Computed values

Calculations on the (11-2) surface plane of monoclinic TiIr2 (#12) with DFT (r2SCAN) yield a γ_surf of 2.5 J m⁻². With DFT (r2SCAN), we obtain for orthorhombic ZrPd5 (#65) a single-crystal elastic constant C44 of 92.9 GPa, a single-crystal elastic constant C55 of 88.3 GPa and a single-crystal elastic constant C66 of 92.8 GPa. With r2SCAN+rVV10, we obtain for orthorhombic La2Y3Se4 (#71) a Se 4p-band center vs. E_F (occupied states) of -4.85 eV. With hybrid DFT (HSE06), we obtain for a random alloy of Bi4Te1.5Se1.5 (R-3m) (remark: HSE06's gap comes out narrower than the semilocal one, so one of them is wrong) a calculated E_gap of 0.0 eV. Calculations on tetragonal CsSnIBr2 (#123) with r2SCAN+rVV10 yield a mean Cs Bader volume of 44.4 Å^3, a mean Sn Bader volume of 22.4 Å^3, a mean I Bader volume of 52.0 Å^3 and a mean Br Bader volume of 42.8 Å^3. Calculations on trigonal TiTa2SiC4 (#156) with BEEF-vdW yield a heat of formation of -0.1 eV atom⁻¹. With DFT (r2SCAN), we obtain for tetragonal HfZr5In4 (#123) a K_0 of 100 GPa. With hybrid DFT (HSE06), we obtain for B8 MgTe a V/N of 26 Å³/atom. In experiments on MgTe (P63mc), the volume is 33.00 Å³/atom (diffraction). Calculations on n-type carriers in monoclinic BaSb2 (#11) with r2SCAN + spin-orbit coupling (remark: The undoped crystal's own electrons and holes change the coefficient by 10 μV/K or more up to 10²⁰ per cm³ at 300 K, up to 10²⁰ at 600 K and up to 10²¹ at 900 K, and the second set's often at heavier doping and lower temperature too. Those values hang on the overlap, and on giving electrons and holes the same relaxation time. r2SCAN can close a real gap) yield a Seebeck coefficient α for a doping density of 1e+18/cm³ at 900 K of -35 μV K⁻¹, a Seebeck coefficient α for a doping density of 1e+19/cm³ at 900 K of -38 μV K⁻¹, a Seebeck coefficient α for a doping density of 1e+20/cm³ at 900 K of -65 μV K⁻¹ and a Seebeck coefficient α for a doping density of 1e+21/cm³ at 900 K of -101 μV K⁻¹. Calculations on triclinic LiGeAsO5 (#2) with DFT (r2SCAN) yield a total magnetic moment per atom of 0.0 μ_B/atom. Calculations on tetragonal Sr4CaCd (#123) with hybrid DFT (HSE06) yield a K_0 of 15 GPa. Calculations on the (210) surface of Rh2As (Pnma) with DFT (r2SCAN) yield a γ_surf of 1.4 J m⁻². Calculations on trigonal Y2Rh12Si7 (#147) with DFT (r2SCAN) yield a principal component of the electric field gradient at the yttrium site of -1.45 ×10²¹ V/m² and a η of the EFG at Y of 0.00. With r2SCAN+rVV10, we obtain for the (101) surface plane of tetragonal USbTe (#129) (Te-terminated, with Sb beneath) an isotropic surface stress f (tensile positive) of 1.5 N/m. With DFT (r2SCAN), we obtain for trigonal CaNi2As2 (#164) a principal component of the electric field gradient at the calcium site of -0.43 ×10²¹ V/m², a η of the EFG at Ca of 0.00, a Ca quadrupolar coupling magnitude of 0.429 MHz, a maximum calcium nuclear quadrupole resonance (NQR) frequency of 0.092 MHz, a principal component of the electric field gradient at the nickel site of 4.57 ×10²¹ V/m² and a η of the EFG at Ni of 0.00. Calculations on orthorhombic Ge11S2 (#63) with hybrid DFT (HSE06) yield a V/N of 26 Å³/atom. With r2SCAN with HSE06 band edges, we obtain for O vacancy in Ca2HfO4 (Pbam) (site 4g at 0.23 0.04 0, in the growth that favours it most) (remark: further charges may be stable) an E_form (E_F at midgap) of -0.56 eV. With hybrid DFT (HSE06), we obtain for cubic HfNb3CN3 (#221) a lowest zone-center optical phonon frequency (negative if imaginary) of 135.1 1/cm. With MACE-MPA-0 (machine-learned potential), we obtain for Ag6Si (C2/m) a lowest zone-center optical phonon frequency (negative if imaginary) of 69.91 1/cm. Calculations on trigonal BaNiC (#143) with DFT (r2SCAN) (remark: the magnetic order is undecided) yield a total magnetic moment per atom of 0.1 μ_B/atom. Calculations on Cu7ZnAl4 (P-1) with DFT (r2SCAN) yield a single-crystal elastic constant C44 of 81.7 GPa, a single-crystal elastic constant C55 of 74.5 GPa, a single-crystal elastic constant C66 of 29.8 GPa, a single-crystal elastic constant C14 of -1.1 GPa, a single-crystal elastic constant C15 of 3.9 GPa and a single-crystal elastic constant C16 of -4.0 GPa. Calculations on melt-quenched amorphous germanium-antimony-tellurium (24 at.% Ge, 36 at.% Sb and 40 at.% Te) with r2SCAN+rVV10 (remark: a learned potential made the glass) yield a dens. of 5.768 g/cc, an elastic modulus (E) of 26.528 GPa, a CN_avg of 2.920, an average bond length of 2.785 angstrom and a formation energy E_f of 0.071 eV atom⁻¹. Calculations on Sr3ZnIn3 (C2/m) with DFT (r2SCAN) yield a shear modulus of elasticity of 16.4 GPa, an elastic modulus (E) of 42.2 GPa, a Poisson's ratio ν of 0.29, a crystallographic density D_x of 4.98 g/cc, a bulk modulus B of 33.3 GPa and a universal anisotropy index A^U of 1.0. Calculations on Zn2SnTe4 (P-42m) with r2SCAN+rVV10 yield an average phonon frequency of the Zn atoms of 135 1/cm, an average phonon frequency of the Sn atoms of 130 1/cm and an average phonon frequency of the Te atoms of 104 1/cm. Calculations on monoclinic C12H12O2 (#14) with r2SCAN+rVV10 yield a principal component of the electric field gradient at the oxygen site of 17.3 ×10²¹ V/m², a η of the EFG at O of 0.65, an O quadrupolar coupling magnitude of 10.7 MHz and a maximum oxygen nuclear quadrupole resonance (NQR) frequency of 3.00 MHz. With hybrid DFT (HSE06), we obtain for a F-on-Te substitution (FTe) in monoclinic Cu2In2TeS3 (#5) a (0/1+) level relative to the valence band maximum of 1.03 eV and a donor ionization energy (0/1+) of 0.01 eV. Calculations on a Si-on-Al substitution (SiAl) in hexagonal SrAl2O4 (#173) (site 6c at 0.02 0.34 0.7) with hybrid DFT (HSE06) (remark: further charges may be stable) yield a (1-/1+) level relative to the valence band maximum of 5.67 eV and a (1-/1+) level's depth below the conduction band minimum of 0.16 eV. With DFT (r2SCAN), we obtain for monoclinic Ba2GeSi3O10 (#4) a vibrational free energy at 50 K of 83 meV/atom, a vibrational free energy at 100 K of 81 meV/atom, a vibrational free energy at 200 K of 70 meV/atom, a vibrational free energy at 298 K of 53 meV/atom, a vibrational free energy at 600 K of -32 meV/atom and a vibrational free energy at 1000 K of -197 meV/atom. With hybrid DFT (HSE06), we obtain for monoclinic Lu2CuB4O10 (#14) a magnitude of the largest Cu magnetic moment within atomic spheres of 0.75 Bohr magnetons. Calculations on rhombohedral UHBrCl (#160) with r2SCAN+rVV10 yield a principal component of the electric field gradient at the hydrogen site of -0.45 ×10²¹ V/m², a η of the EFG at H of 0.08, a H quadrupolar coupling magnitude of 0.031 MHz, a maximum hydrogen nuclear quadrupole resonance (NQR) frequency of 0.024 MHz, a principal component of the electric field gradient at the bromine site of 3.39 ×10²¹ V/m² and a η of the EFG at Br of 0.03. With r2SCAN+rVV10, we obtain for Ta (110) [Im-3m]/IrF3 (11-20) [R-3c], lattice match 3 a shortest interfacial contact distance of 2.00 angstrom and a dipole-induced potential shift at the interface of -3.65 eV. With r2SCAN+rVV10 with HSE06 band edges, we obtain for KBr (110) [Fm-3m]/CsS (011) [Immm] a valence band step from CsS to KBr of -2.66 eV and a conduction band step from CsS to KBr of 0.153 eV.